{"compound": "trigonal GaSrSiH", "space_group": "No. 156", "system": "(11-20) slab, 4.2 Å thick layer", "method": "DFT (PBEsol)", "computed E_g [eV]": 0.5}
{"compound": "Gd3PdAl3Ge2", "space_group": "P-62m", "method": "r2SCAN meta-GGA", "computed E_g [eV]": 0.0}
{"compound": "monoclinic SrBr2·2H2O", "space_group": "No. 15", "method": "HSE06 hybrid DFT", "computed E_g [eV]": 5.5}
{"compound": "layered α-lithium aluminate", "method": "HSE06 hybrid DFT", "computed E_g [eV]": 8.4}
{"compound": "tetragonal potassium silver manganese iodide (KAgMnI4)", "space_group": "No. 82", "method": "HSE06 hybrid DFT", "computed E_g [eV]": 3.6}
{"compound": "cubic calcium silver titanium oxide (CaAg3Ti4O12)", "space_group": "No. 204", "method": "r2SCAN meta-GGA", "computed E_g [eV]": 0.4}
{"compound": "TlAcUO6", "space_group": "P-31c", "method": "r2SCAN meta-GGA", "computed E_g [eV]": 2.3}
{"compound": "monoclinic C2H12B2N2", "space_group": "No. 14", "system": "at 4 gigapascals", "method": "r2SCAN+D3(BJ)", "computed E_g [eV]": 6.7}
{"compound": "tetragonal intermetallic Zr6PdZn", "space_group": "No. 139", "method": "r2SCAN meta-GGA", "computed E_g [eV]": 0.0}
{"compound": "monoclinic strontium yttrium manganese selenide (SrYMnSe4)", "space_group": "No. 11", "method": "HSE06 hybrid DFT", "computed E_g [eV]": 0.9}
{"compound": "Ti4Co", "space_group": "I4/m", "system": "(100) surface, 3.5 Å film", "method": "PBEsol+DMFT", "computed E_g [eV]": 0.0}
{"compound": "orthorhombic intermetallic BaRhZn3", "space_group": "No. 74", "method": "r2SCAN meta-GGA", "computed E_g [eV]": 0.0}
{"compound": "TaPdPt2", "space_group": "Pmmn", "method": "DFT-LDA", "computed E_g [eV]": 0.0}
{"compound": "orthorhombic strontium iridium oxide (SrIrO3)", "space_group": "No. 63", "measured": "SrIrO3 (Pnma): band gap = 0 eV (a metal, no gap)", "method": "HSE06 hybrid DFT", "computed E_g [eV]": 0.8}
{"compound": "PbCu2(SeO3)3", "space_group": "P-1", "method": "HSE06 hybrid DFT", "computed E_g [eV]": 3.4}
{"compound": "trigonal AlScTeS2", "space_group": "No. 164", "method": "HSE06+D3", "computed E_g [eV]": 2.6}
{"compound": "L12 Pt3Co", "system": "(001)-plane biaxial strain: -1.5%", "method": "HSE06 hybrid DFT", "computed E_g [eV]": 0.0}
{"compound": "tetragonal cobalt distannide", "space_group": "No. 140", "method": "TM", "computed E_g [eV]": 0.0}
{"compound": "monoclinic bismuth niobium nickel selenide (BiNbNiSe3)", "space_group": "No. 11", "method": "r2SCAN meta-GGA", "computed E_g [eV]": 0.0}
{"compound": "Fe5O4F8", "space_group": "Cmmm", "method": "HSE06 hybrid DFT", "computed E_g [eV]": 2.1}
{"compound": "orthorhombic francium rubidium iodide (FrRb3I4)", "space_group": "No. 65", "system": "keeping the FrK3I4 lattice", "method": "DD-RSH-CAM", "computed E_g [eV]": 6.5}
{"compound": "B1 titanium carbide", "method": "HSE06 hybrid DFT", "computed E_g [eV]": 0.0}
{"compound": "monoclinic intermetallic Sc4Ni2Zn5", "space_group": "No. 10", "method": "r2SCAN meta-GGA", "computed E_g [eV]": 0.0}
{"compound": "triclinic C7H10CuN2O6", "space_group": "No. 2", "method": "r2SCAN+rVV10", "computed E_g [eV]": 1.8}